{"formula": "ScIrSb", "sg": "F-43m", "xc": "r2SCAN", "convex hull distance ΔE_hull [meV/atom]": 0.0, "crystal binding energy relative to isolated atoms [eV/atom]": 5.54, "DOS at the Fermi level [per eV per atom]": 0.82, "Sommerfeld parameter γ from the bare DOS at EF [mJ/(mol K²)]": 5.79, "ρ_calc [g/cm^3]": 9.49, "formation enthalpy with spin-orbit coupling [eV/atom]": -0.957}
{"formula": "Y6NiRu5", "sg": "Immm", "xc": "r2SCAN", "convex hull distance ΔE_hull [meV/atom]": 22, "crystal binding energy relative to isolated atoms [eV/atom]": 5.39, "DOS at the Fermi level [per eV per atom]": 0.53, "Sommerfeld parameter γ from the bare DOS at EF [mJ/(mol K²)]": 15.1, "ρ_calc [g/cm^3]": 7.80}
{"formula": "ScAu4In", "sg": "C2/m", "xc": "r2SCAN", "convex hull distance ΔE_hull [meV/atom]": 19, "crystal binding energy relative to isolated atoms [eV/atom]": 3.89, "DOS at the Fermi level [per eV per atom]": 0.32, "Sommerfeld parameter γ from the bare DOS at EF [mJ/(mol K²)]": 4.56, "ρ_calc [g/cm^3]": 14.02, "formation enthalpy with spin-orbit coupling [eV/atom]": -0.545}
{"formula": "RhPdZnIn", "sg": "Pmmm", "xc": "r2SCAN", "convex hull distance ΔE_hull [meV/atom]": 30, "crystal binding energy relative to isolated atoms [eV/atom]": 3.88, "DOS at the Fermi level [per eV per atom]": 0.22, "Sommerfeld parameter γ from the bare DOS at EF [mJ/(mol K²)]": 2.04, "ρ_calc [g/cm^3]": 10.57}
{"formula": "NbAs", "sg": "Pnma", "xc": "r2SCAN", "convex hull distance ΔE_hull [meV/atom]": 69, "crystal binding energy relative to isolated atoms [eV/atom]": 5.37, "DOS at the Fermi level [per eV per atom]": 0.36, "Sommerfeld parameter γ from the bare DOS at EF [mJ/(mol K²)]": 1.70, "ρ_calc [g/cm^3]": 7.71, "experiment": "NbAs (I41md): Sommerfeld coefficient = 0.09 mJ/(mol K²) (below 7 K, by thermal relaxation calorimetry, on three single crystals together); NbAs (tetragonal, I41md): density = 7.93 g/cm³"}
{"formula": "ScCu8In3", "sg": "R3m", "xc": "r2SCAN", "convex hull distance ΔE_hull [meV/atom]": 5, "crystal binding energy relative to isolated atoms [eV/atom]": 3.70, "DOS at the Fermi level [per eV per atom]": 0.18, "Sommerfeld parameter γ from the bare DOS at EF [mJ/(mol K²)]": 5.0, "ρ_calc [g/cm^3]": 8.55}
{"formula": "BaCa2Zn2Ge2", "sg": "R-3m", "xc": "r2SCAN", "convex hull distance ΔE_hull [meV/atom]": 122, "crystal binding energy relative to isolated atoms [eV/atom]": 2.90, "DOS at the Fermi level [per eV per atom]": 0.36, "Sommerfeld parameter γ from the bare DOS at EF [mJ/(mol K²)]": 5.88, "ρ_calc [g/cm^3]": 4.68}
{"formula": "YZrGa", "sg": "I4/mmm", "xc": "r2SCAN", "convex hull distance ΔE_hull [meV/atom]": 17, "crystal binding energy relative to isolated atoms [eV/atom]": 4.74, "DOS at the Fermi level [per eV per atom]": 0.81, "Sommerfeld parameter γ from the bare DOS at EF [mJ/(mol K²)]": 5.70, "ρ_calc [g/cm^3]": 5.82}
{"formula": "Ag4ZnAl", "sg": "Cmmm", "xc": "r2SCAN", "convex hull distance ΔE_hull [meV/atom]": 21, "crystal binding energy relative to isolated atoms [eV/atom]": 2.80, "DOS at the Fermi level [per eV per atom]": 0.24, "Sommerfeld parameter γ from the bare DOS at EF [mJ/(mol K²)]": 3.36, "ρ_calc [g/cm^3]": 8.94}
{"formula": "La2NiRh3Sn4", "sg": "P-4m2", "xc": "r2SCAN", "convex hull distance ΔE_hull [meV/atom]": 35, "crystal binding energy relative to isolated atoms [eV/atom]": 4.92, "DOS at the Fermi level [per eV per atom]": 0.69, "Sommerfeld parameter γ from the bare DOS at EF [mJ/(mol K²)]": 16.2, "ρ_calc [g/cm^3]": 8.59, "formation enthalpy with spin-orbit coupling [eV/atom]": -0.727}
{"formula": "ScMgRh2Ga2", "sg": "P-3m1", "xc": "r2SCAN", "convex hull distance ΔE_hull [meV/atom]": 61, "crystal binding energy relative to isolated atoms [eV/atom]": 4.45, "DOS at the Fermi level [per eV per atom]": 0.25, "Sommerfeld parameter γ from the bare DOS at EF [mJ/(mol K²)]": 3.54, "ρ_calc [g/cm^3]": 7.28}
{"formula": "Ca2Rh3PtSn4", "sg": "P-4m2", "xc": "r2SCAN", "convex hull distance ΔE_hull [meV/atom]": 56, "crystal binding energy relative to isolated atoms [eV/atom]": 4.59, "DOS at the Fermi level [per eV per atom]": 0.60, "Sommerfeld parameter γ from the bare DOS at EF [mJ/(mol K²)]": 14.2, "ρ_calc [g/cm^3]": 8.22, "formation enthalpy with spin-orbit coupling [eV/atom]": -0.661}
{"formula": "NbVPd6", "sg": "P4/mmm", "xc": "r2SCAN", "convex hull distance ΔE_hull [meV/atom]": 9, "crystal binding energy relative to isolated atoms [eV/atom]": 4.82, "DOS at the Fermi level [per eV per atom]": 0.36, "Sommerfeld parameter γ from the bare DOS at EF [mJ/(mol K²)]": 6.80, "ρ_calc [g/cm^3]": 10.77}
{"formula": "Ca2AgAu2Zn", "sg": "Ibam", "xc": "r2SCAN", "convex hull distance ΔE_hull [meV/atom]": 36, "crystal binding energy relative to isolated atoms [eV/atom]": 3.14, "DOS at the Fermi level [per eV per atom]": 0.49, "Sommerfeld parameter γ from the bare DOS at EF [mJ/(mol K²)]": 6.90, "ρ_calc [g/cm^3]": 8.05, "formation enthalpy with spin-orbit coupling [eV/atom]": -0.592}
{"formula": "Ca4Rh7P6", "sg": "Im-3m", "xc": "r2SCAN", "convex hull distance ΔE_hull [meV/atom]": 104, "crystal binding energy relative to isolated atoms [eV/atom]": 4.93, "DOS at the Fermi level [per eV per atom]": 0.42, "Sommerfeld parameter γ from the bare DOS at EF [mJ/(mol K²)]": 16.8, "ρ_calc [g/cm^3]": 6.57}
{"formula": "LaAu11Ga", "sg": "C2/m", "xc": "r2SCAN", "convex hull distance ΔE_hull [meV/atom]": 20, "crystal binding energy relative to isolated atoms [eV/atom]": 3.69, "DOS at the Fermi level [per eV per atom]": 0.29, "Sommerfeld parameter γ from the bare DOS at EF [mJ/(mol K²)]": 9.0, "ρ_calc [g/cm^3]": 15.88, "formation enthalpy with spin-orbit coupling [eV/atom]": -0.281}
{"formula": "Sr2PdZn4Ge3", "sg": "P-4m2", "xc": "r2SCAN", "convex hull distance ΔE_hull [meV/atom]": 44, "crystal binding energy relative to isolated atoms [eV/atom]": 3.00, "DOS at the Fermi level [per eV per atom]": 0.31, "Sommerfeld parameter γ from the bare DOS at EF [mJ/(mol K²)]": 7.3, "ρ_calc [g/cm^3]": 6.36}
{"formula": "Sc5HfAl3", "sg": "P63/mcm", "xc": "r2SCAN", "convex hull distance ΔE_hull [meV/atom]": 19, "crystal binding energy relative to isolated atoms [eV/atom]": 4.49, "DOS at the Fermi level [per eV per atom]": 0.88, "Sommerfeld parameter γ from the bare DOS at EF [mJ/(mol K²)]": 18.63, "ρ_calc [g/cm^3]": 4.27, "formation enthalpy with spin-orbit coupling [eV/atom]": -0.352}
{"formula": "SrMgAgGa2", "sg": "Imm2", "xc": "r2SCAN", "convex hull distance ΔE_hull [meV/atom]": 69, "crystal binding energy relative to isolated atoms [eV/atom]": 2.79, "DOS at the Fermi level [per eV per atom]": 0.42, "Sommerfeld parameter γ from the bare DOS at EF [mJ/(mol K²)]": 4.95, "ρ_calc [g/cm^3]": 5.31}
{"formula": "Pd2Pt4Cu3", "sg": "P3m1", "xc": "r2SCAN", "convex hull distance ΔE_hull [meV/atom]": 76, "crystal binding energy relative to isolated atoms [eV/atom]": 4.80, "DOS at the Fermi level [per eV per atom]": 0.84, "Sommerfeld parameter γ from the bare DOS at EF [mJ/(mol K²)]": 17.91, "ρ_calc [g/cm^3]": 15.29, "formation enthalpy with spin-orbit coupling [eV/atom]": -0.056}
{"formula": "BaMg4Ge2Si", "sg": "P4/mmm", "xc": "r2SCAN", "convex hull distance ΔE_hull [meV/atom]": 12, "crystal binding energy relative to isolated atoms [eV/atom]": 3.09, "DOS at the Fermi level [per eV per atom]": 0.09, "Sommerfeld parameter γ from the bare DOS at EF [mJ/(mol K²)]": 1.68, "ρ_calc [g/cm^3]": 3.64}
{"formula": "Sc4GeTe4", "sg": "C2/m", "xc": "r²SCAN+rVV10", "convex hull distance ΔE_hull [meV/atom]": 3, "crystal binding energy relative to isolated atoms [eV/atom]": 4.78, "DOS at the Fermi level [per eV per atom]": 0.09, "Sommerfeld parameter γ from the bare DOS at EF [mJ/(mol K²)]": 1.89, "ρ_calc [g/cm^3]": 5.30, "formation enthalpy with spin-orbit coupling [eV/atom]": -1.335}
{"formula": "Li4PtGaO6", "sg": "C2", "xc": "r2SCAN", "convex hull distance ΔE_hull [meV/atom]": 4, "crystal binding energy relative to isolated atoms [eV/atom]": 4.39, "DOS at the Fermi level [per eV per atom]": 0.36, "Sommerfeld parameter γ from the bare DOS at EF [mJ/(mol K²)]": 10.2, "ρ_calc [g/cm^3]": 6.04, "formation enthalpy with spin-orbit coupling [eV/atom]": -1.751}
{"formula": "ScGa5Al", "sg": "P4/mmm", "xc": "r2SCAN", "convex hull distance ΔE_hull [meV/atom]": 99, "crystal binding energy relative to isolated atoms [eV/atom]": 3.31, "DOS at the Fermi level [per eV per atom]": 0.34, "Sommerfeld parameter γ from the bare DOS at EF [mJ/(mol K²)]": 5.60, "ρ_calc [g/cm^3]": 5.49}